Calculated properties

LiIO2F2 in Cmcm (start: r²SCAN) was studied in GW (G0W0@r2SCAN), where its theoretical VBM–CBM gap equals 6.99 eV.
RaSn(BO3)2 in R-3 was studied in DD-r2SCANH with spin-orbit coupling, where its theoretical VBM–CBM gap equals 7.46 eV.
ordered In0.75Al0.25As0.25P0.75 in Pmm2 was studied in HSE06, where its theoretical VBM–CBM gap equals 1.53 eV.
Within HSE06@PBE, lithium fluoride (+0.5% axial strain in the [001] direction) is found to have a theoretical VBM–CBM gap of 11.39 eV. Measurements on unstrained LiF (NaCl structure, Fm-3m) find a band gap of 13.6 eV.
Ba2BN2H in Cmcm was studied in r2SCANh, where its theoretical VBM–CBM gap equals 2.75 eV.
Li11Ta3O9F4 in Cm was studied in HSE06, where its theoretical VBM–CBM gap equals 2.72 eV.
barium iodate in Pa-3 was studied in HSEsol, where its theoretical VBM–CBM gap equals 5.25 eV.
α-caesium lead bromide (-1% (111) biaxial strain) was studied in GW (G0W0@PBE), where its theoretical VBM–CBM gap equals 2.77 eV.
Within HSE06, Li2Ge3ON4 in Pca21 is found to have a theoretical VBM–CBM gap of 4.45 eV.
Within GW (G0W0@r2SCAN), RhKO2 in R-3m is found to have a theoretical VBM–CBM gap of 2.98 eV.
platinic oxide in Pnma was studied in r2SCAN, where its theoretical VBM–CBM gap equals 1.23 eV. Experiment gives PtO2 (P-3m1) a band gap of 1.8 eV (nanostructure, quoted from Jin et al.).
Within HSE06, K4V2O7 in C2/m is found to have a theoretical VBM–CBM gap of 5.07 eV.
Within PBE0@PBE, hafnon (hafnium(IV) silicate) is found to have a theoretical VBM–CBM gap of 8.19 eV. In the lab, HfSiO4 (amorphous) shows a band gap of 6.0 eV.
AuLi3S2 in Ibam was studied in HSE06, where its theoretical VBM–CBM gap equals 2.74 eV.
Within HSE06, InTeBr in P21/c is found to have a theoretical VBM–CBM gap of 2.42 eV.
Ba2AlSbO6 in R-3m was studied in HSE06, where its theoretical VBM–CBM gap equals 4.39 eV.